1. Co5Ni3Mn2 (Amm2): SevenNet-l3i5 (machine-learned potential) average volume per atom 10.7 Å3/atom
2. Ir3 La8 Se1 Te4 (R-3m): r2SCAN+rVV10 average volume per atom 30.6 Å3/atom
3. Ag4 Pt7 (R-3m): r2SCAN average volume per atom 15.8 Å3/atom
4. GdC2 (I4/mmm): optB88-vdW average volume per atom 14.6 Å3/atom
5. Ag1 Au5 Cd1 Pt1 (Immm): TM average volume per atom 17.0 Å3/atom
6. Ti6Sb2O (P-3m1): PBEsol average volume per atom 15.5 Å3/atom
7. Ce1 Fe1 O12 W3 (P-1): r2SCAN+U average volume per atom 13.4 Å3/atom; vs experiment: volume = 13.14 Å³/atom (diffraction)
8. Ca3Al (Pnma): r2SCAN average volume per atom 35.0 Å3/atom
9. Ga2 Mg1 Si1 Sr1 (Imm2): r2SCAN average volume per atom 21.6 Å3/atom
10. Cl2 Fr1 K1 (R-3m): vdW-DF2 average volume per atom 38.8 Å3/atom
11. Cd1 Ga1 N3 Si1 (Cc): PBEsol average volume per atom 11.7 Å3/atom
12. As1 Mn1 Te2 (R-3m), 2:2 superlattice: PBEsol average volume per atom 23.0 Å3/atom
13. Cd1 Cl2 F2 Tl2 (I4/mmm): r2SCAN average volume per atom 23.1 Å3/atom
14. Cd4 S3 Se1 (P-43m): r2SCAN average volume per atom 26.3 Å3/atom
15. HfTiMoNi (P4mm): HSE06 average volume per atom 15.9 Å3/atom
16. Co1 Ge4 Pd1 (R-3m), under biaxial strain of -1% in the (0001) plane: PET-OMat-S (machine-learned potential) average volume per atom 16.7 Å3/atom